Simulation summary

PBEsol gives BaLu2As2 in I4/mmm an intrinsic resistivity at 300 K of 62.7 uOhm cm.
r2SCAN predicts that alpha-ZrSi in No. 62 has an intrinsic resistivity at 300 K of 20.0 uOhm cm. Measurements on it find a resistivity of 49.4 μΩ cm (B27).
r2SCAN gives lithium nickel rhodium hydride (Li2Ni6RhH9) in No. 162 an intrinsic resistivity at 300 K of 17.8 uOhm cm.
r2SCAN gives TbNiIn2 intermetallic in No. 63 an intrinsic resistivity at 300 K of 25.6 uOhm cm.
PBEsol gives CrPt8 intermetallic in No. 139 an intrinsic resistivity at 300 K of 13.0 uOhm cm.
r2SCAN predicts that Ca2AgIn intermetallic in No. 225 has an intrinsic resistivity at 300 K of 19.8 uOhm cm.
PBEsol gives Si3C in No. 186 an intrinsic resistivity at 300 K of 37.0 uOhm cm.
r2SCAN predicts that Sc3Hf3Os4Ir2 intermetallic in No. 25 has an intrinsic resistivity at 300 K of 2.9 uOhm cm.
PBEsol gives barium iridium germanide (BaIrGe3) in No. 107 an intrinsic resistivity at 300 K of 24.7 uOhm cm.
PBEsol gives GdNiIn intermetallic in No. 189 an intrinsic resistivity at 300 K of 50.0 uOhm cm.
r2SCAN predicts that VWCu2 intermetallic in No. 65 has an intrinsic resistivity at 300 K of 26.2 uOhm cm.
r2SCAN gives ScRh2Al intermetallic in No. 225 an intrinsic resistivity at 300 K of 7.4 uOhm cm.
r2SCAN gives Mg2Pd2Ga3 intermetallic in No. 12 an intrinsic resistivity at 300 K of 15.0 uOhm cm.
PBEsol gives Ba2Zn3Al intermetallic in No. 8 an intrinsic resistivity at 300 K of 89.1 uOhm cm.
PBEsol gives thorium tin boride (Th5Sn3B) in No. 193 an intrinsic resistivity at 300 K of 92.7 uOhm cm.
r2SCAN gives Hf3RuOs2 intermetallic in No. 164 an intrinsic resistivity at 300 K of 4.4 uOhm cm.
r2SCAN predicts that CaNiIn4 intermetallic in No. 63 has an intrinsic resistivity at 300 K of 14.0 uOhm cm.
r2SCAN predicts that niobium carbide (Nb3C2) in No. 160 (keeping the Zr3C2 lattice) has an intrinsic resistivity at 300 K of 73.1 uOhm cm.
r2SCAN gives BaLaRh4 intermetallic in No. 216 an intrinsic resistivity at 300 K of 37.0 uOhm cm.
PBEsol gives inverse perovskite La3InO an intrinsic resistivity at 300 K of 21.6 uOhm cm.
PBEsol predicts that uranium rhodium boride (URh3B) in No. 221 has an intrinsic resistivity at 300 K of 27.0 uOhm cm.
r2SCAN predicts that calcium zinc aluminum germanide (CaZn2Al2Ge2) in No. 164 has an intrinsic resistivity at 300 K of 37.4 uOhm cm.
PBEsol predicts that Ca2Cu3Sn intermetallic in No. 166 (keeping the Ca2Pt3Sn lattice) has an intrinsic resistivity at 300 K of 22.6 uOhm cm.
r2SCAN gives strontium palladium arsenide (SrPd2As2) in No. 139 an intrinsic resistivity at 300 K of 30.0 uOhm cm. Measurements on it find a resistivity of 20 μΩ cm (in the basal plane, 300 K, four-probe ac).
r2SCAN predicts that platinum aluminum germanide (PtAl4Ge) in No. 123 has an intrinsic resistivity at 300 K of 23.4 uOhm cm.
r2SCAN gives magnesium tungsten aluminum carbide (MgW4AlC2) in No. 187 an intrinsic resistivity at 300 K of 36.7 uOhm cm.
r2SCAN gives lanthanum palladium copper germanide (LaPdCuGe2) in No. 119 an intrinsic resistivity at 300 K of 16.0 uOhm cm.
r2SCAN predicts that Mo2RhPt intermetallic in No. 25 has an intrinsic resistivity at 300 K of 12.0 uOhm cm.
r2SCAN gives TaW intermetallic in No. 67 an intrinsic resistivity at 300 K of 8.4 uOhm cm.
PBEsol predicts that MgIrAgIn intermetallic in No. 216 has an intrinsic resistivity at 300 K of 8.8 uOhm cm.
PBEsol gives TaCuAl4 intermetallic in No. 123 an intrinsic resistivity at 300 K of 23.7 uOhm cm.